First-principles data

WMoO6, sheet, -2% biaxial strain in its plane
functional: HSE06
computed band gap: 2.18 eV

trigonal BaMg2P2 [P-3m1], keeping the BaCd2P2 lattice
functional: LDA
computed band gap: 1.04 eV

cubic GeWO4 [P2_13]
functional: HSE06
computed band gap: 4.81 eV

monoclinic Rb2CO3 [P2_1/c]
functional: r2SCAN+rVV10
computed band gap: 4.29 eV

orthorhombic KSr3H3I4 [Pmm2]
functional: DD-r2SCANH with spin-orbit coupling
computed band gap: 5.21 eV

rhombohedral ordered MgSe0.2S0.8 [R3m]
functional: r2SCANh
computed band gap: 3.45 eV

Tl2SnF6 [P-3m1]
functional: HSE06
computed band gap: 5.78 eV

orthorhombic CsKMnAl4O9 [Cmcm]
functional: r2SCAN+U
computed band gap: 2.47 eV

tetragonal Cr2ReO6 [P4_2/mnm]
functional: PBE
computed band gap: 0.09 eV

rhombohedral KYS2 [R-3m]
functional: HSE06@PBE
computed band gap: 3.37 eV
lab value: KYS2 (R-3m): band gap = 4.01 eV (doped, band edge in photoluminescence excitation)

rhombohedral SrMgSn2O6 [R3]
functional: HSE06
computed band gap: 4.81 eV

ZrCuB [Pmmm]
functional: r2SCAN
computed band gap: 0.00 eV

RbPt2Al2 [I4/mmm]
functional: r2SCAN
computed band gap: 0.00 eV

triclinic Na2S2O8 [P-1]
functional: HSE06
computed band gap: 6.35 eV

SrHfO3 [R-3c]
functional: HSE06
computed band gap: 5.78 eV
lab value: SrHfO3 (cubic perovskite, Pm-3m): band gap = 6.1 eV

Li2AgBi [F-43m]
functional: HSE03
computed band gap: 0.00 eV